We ran r²SCAN, harmonic, at constant volume on ZrTa2 (space group I4/mmm) and found that its harmonic heat capacity CV at 298 K (r2SCAN) is 72.9 J/(mol K).

We ran PBEsol+DMFT on anti-CdI2-type dititanium oxide (Ti2O) (uniaxial strain ε = -2% along [1-100]) and found that its linear specific heat coefficient γ is 3.156 mJ/(mol K²).

When amorphous As48Si8Se26Te18 is calculated with r²SCAN+rVV10 (remark: a learned potential made the glass), the phonon entropy Sph (T = 300 K) is 4.87 k_B per atom and the zero-point vibrational energy is 28.3 meV/atom.

When amorphous Ca59Zr20Ti16P5 is calculated with DFT-r2SCAN (remark: a learned potential made the glass; the alloy has partly unmixed), the phonon entropy Sph (T = 300 K) is 4.73 k_B per atom and the zero-point vibrational energy is 25.3 meV/atom.

We ran DFT-r2SCAN on LaFeCoGe2 (space group I-4m2) and found that its ΔE_hull is 79 meV/atom, its crystal binding energy relative to isolated atoms is 4.69 eV atom⁻¹, its Fermi-level density of states is 0.51 per eV per atom, its bare electronic specific heat coefficient γ is 6.00 mJ/(mol K²) and its ρ is 7.40 g/cm^3.

When amorphous C61H39 at 1.654 g/cm³ is calculated with r²SCAN+rVV10 (remark: a learned potential made the glass), the phonon entropy Sph (T = 300 K) is 0.726 k_B per atom and the zero-point vibrational energy is 220 meV/atom.

When Mo2As3 (space group C2/m) (uniaxial strain ε = +1% along [001]) is calculated with PBEsol+DMFT, the linear specific heat coefficient γ is 4.815 mJ/(mol K²).

We ran DFT-r2SCAN on zinc arsenate (Zn3(AsO4)2) (space group P21/c) and found that its Cv (T = 50 K) is 44 J/(mol K), its Cv (T = 100 K) is 110 J/(mol K), its Cv (T = 200 K) is 195 J/(mol K), its Cv (T = 298 K) is 240 J/(mol K), its Cv (T = 600 K) is 296 J/(mol K) and its Cv (T = 1000 K) is 313 J/(mol K).

We ran PBEsol+DMFT on Ca2IrNi3P4 (space group P-4m2) (at 4 GPa) and found that its linear specific heat coefficient γ is 15.44 mJ/(mol K²).

When the (110) surface of Heusler TiCo2Al (space group Fm-3m) (6.1 Å film) is calculated with PBEsol+DMFT, the linear specific heat coefficient γ is 10.712 mJ/(mol K²).

When Pd6AgAl (space group P4/mmm) is calculated with DFT-r2SCAN, the ΔE_hull is 43 meV/atom, the crystal binding energy relative to isolated atoms is 4.21 eV atom⁻¹, the Fermi-level density of states is 0.93 per eV per atom, the bare electronic specific heat coefficient γ is 17.60 mJ/(mol K²) and the ρ is 10.72 g/cm^3.

When HfVTa2Ge2 (space group I4mm) is calculated with PBEsol+DMFT, the linear specific heat coefficient γ is 13.092 mJ/(mol K²).

We ran DFT-r2SCAN on Li2B24C (space group P-4n2) and found that its ΔE_hull is 14 meV/atom, its crystal binding energy relative to isolated atoms is 6.02 eV atom⁻¹, its Fermi-level density of states is 0.18 per eV per atom, its bare electronic specific heat coefficient γ is 11.6 mJ/(mol K²) and its ρ is 2.42 g/cm^3.

We ran DFT-r2SCAN on Heusler Pd2ZrIn and found that its vibrational entropy at 50 K is 28.8 J/(mol K), its vibrational entropy at 100 K is 73.2 J/(mol K), its vibrational entropy at 200 K is 134.0 J/(mol K), its vibrational entropy at 298 K is 172.4 J/(mol K), its vibrational entropy at 600 K is 240.8 J/(mol K) and its vibrational entropy at 1000 K is 291.6 J/(mol K).

We ran DFT-PBEsol on ilmenite-type magnesium metagermanate (MgGeO3) (space group R-3) and found that its orientation-averaged linear thermal expansion coefficient αL(300 K) is 7.494 10⁻⁶/K, its Grüneisen coefficient at a temperature of 300 K is 1.300, its Cp at 300 K is 90.30 J/(mol K) and its S at 298.15 K is 71.20 J/(mol K). As measured, it has a linear thermal expansion coefficient of 7.77 10⁻⁶/K (333 K, X-ray powder diffraction). As measured, MgGeO3 (phase not stated) has a standard entropy of 70.5 J/(mol K) (298 K).

When Ba6Au2N (space group P21/c) is calculated with DFT-r2SCAN, the ΔE_hull is 17 meV/atom, the crystal binding energy relative to isolated atoms is 3.20 eV atom⁻¹, the Fermi-level density of states is 0.73 per eV per atom, the bare electronic specific heat coefficient γ is 15.48 mJ/(mol K²), the ρ is 5.83 g/cm^3 and the heat of formation with spin-orbit effects included is -0.556 eV atom⁻¹.

We ran DFT-r2SCAN on Sc3Zn2Si3 (space group Cmcm) and found that its ΔE_hull is 56 meV/atom, its crystal binding energy relative to isolated atoms is 4.24 eV atom⁻¹, its Fermi-level density of states is 0.49 per eV per atom, its bare electronic specific heat coefficient γ is 9.12 mJ/(mol K²) and its ρ is 4.29 g/cm^3.

We ran PBEsol+DMFT on LaLuCo2Si2 (space group Imma) and found that its linear specific heat coefficient γ is 7.122 mJ/(mol K²).

When Ti2SiPTe2 (space group P-4m2) is calculated with PBEsol+DMFT, the linear specific heat coefficient γ is 5.652 mJ/(mol K²).

When Sr13Al6Ge8O (space group C2/m) is calculated with DFT-r2SCAN, the ΔE_hull is 0.0 meV/atom, the crystal binding energy relative to isolated atoms is 3.61 eV atom⁻¹, the Fermi-level density of states is 0.23 per eV per atom, the bare electronic specific heat coefficient γ is 14.8 mJ/(mol K²) and the ρ is 3.94 g/cm^3.

We ran DFT-r2SCAN on Ca2HfPt4Si3 (space group P-4m2) and found that its ΔE_hull is 73 meV/atom, its crystal binding energy relative to isolated atoms is 5.76 eV atom⁻¹, its Fermi-level density of states is 0.60 per eV per atom, its bare electronic specific heat coefficient γ is 14.0 mJ/(mol K²), its ρ is 10.13 g/cm^3 and its heat of formation with spin-orbit effects included is -1.018 eV atom⁻¹.

We ran DFT-r2SCAN on CaCu6Ga2 (space group P4/mmm) and found that its ΔE_hull is 41 meV/atom, its crystal binding energy relative to isolated atoms is 3.62 eV atom⁻¹, its Fermi-level density of states is 0.34 per eV per atom, its bare electronic specific heat coefficient γ is 7.20 mJ/(mol K²) and its ρ is 6.99 g/cm^3.

When SmCoGa5 (space group P4/mmm) is calculated with DFT-r2SCAN, the ΔE_hull is 8 meV/atom, the Fermi-level density of states is 0.26 per eV per atom, the bare electronic specific heat coefficient γ is 4.27 mJ/(mol K²) and the ρ is 7.62 g/cm^3.

We ran PBEsol+DMFT on Pd3Ni2AgIn2 (space group R3m) and found that its linear specific heat coefficient γ is 20.784 mJ/(mol K²).

When TiHfN2 (space group R-3m) (at 8 GPa) is calculated with PBEsol+DMFT, the linear specific heat coefficient γ is 4.132 mJ/(mol K²).

When Ni3VSe2S2 (space group Cmm2) is calculated with DFT-r2SCAN, the ΔE_hull is 21 meV/atom, the crystal binding energy relative to isolated atoms is 4.32 eV atom⁻¹, the Fermi-level density of states is 0.34 per eV per atom, the bare electronic specific heat coefficient γ is 6.48 mJ/(mol K²) and the ρ is 4.91 g/cm^3.

We ran harmonic phonons (r²SCAN, with PBEsol+U's Born charges) on Li18ZnNi3Mn4(CO3)8F18 (space group P3) and found that its phonon entropy at 298 K calculated with r2SCAN is 1231 J/(mol K), its harmonic heat capacity CV at 298 K (r2SCAN) is 1322 J/(mol K), its ω_max(Γ) (r2SCAN, no LO-TO splitting) is 1418 1/cm, its r2SCAN most negative phonon frequency (0 if no imaginary modes) is 0 1/cm, its r2SCAN wavenumber of the lowest Γ-point optical phonon (negative when imaginary) is 31 1/cm and its ⟨ωph⟩ (r2SCAN) is 461 1/cm.

We ran DFT-r2SCAN on NbPd5 (space group R32) and found that its ΔE_hull is 59 meV/atom, its crystal binding energy relative to isolated atoms is 4.79 eV atom⁻¹, its Fermi-level density of states is 0.91 per eV per atom, its bare electronic specific heat coefficient γ is 12.84 mJ/(mol K²) and its ρ is 11.41 g/cm^3.

We ran DFT-r2SCAN on Cr5Co6Ru (space group Cmmm) and found that its ΔE_hull is 181 meV/atom, its crystal binding energy relative to isolated atoms is 4.16 eV atom⁻¹, its Fermi-level density of states is 0.56 per eV per atom, its bare electronic specific heat coefficient γ is 16.0 mJ/(mol K²) and its ρ is 8.44 g/cm^3.

When Te5Se (space group P1) is calculated with PET-OMAD-S (machine-learned potential), the orientation-averaged linear thermal expansion coefficient αL(300 K) is 1.978 10⁻⁶/K, the Grüneisen coefficient at a temperature of 300 K is 0.122, the Cp at 300 K is 147.12 J/(mol K) and the S at 298.15 K is 289.56 J/(mol K).

We ran DFT-r2SCAN on Y5Ir2Zn (space group I4/mcm) and found that its ΔE_hull is 30 meV/atom, its crystal binding energy relative to isolated atoms is 5.18 eV atom⁻¹, its Fermi-level density of states is 0.69 per eV per atom, its bare electronic specific heat coefficient γ is 12.96 mJ/(mol K²), its ρ is 7.52 g/cm^3 and its heat of formation with spin-orbit effects included is -0.636 eV atom⁻¹.

When Ti4GeN3 (space group P63/mmc) is calculated with DFT-r2SCAN, the ΔE_hull is 10 meV/atom, the crystal binding energy relative to isolated atoms is 6.24 eV atom⁻¹, the Fermi-level density of states is 0.45 per eV per atom, the bare electronic specific heat coefficient γ is 8.48 mJ/(mol K²) and the ρ is 5.73 g/cm^3.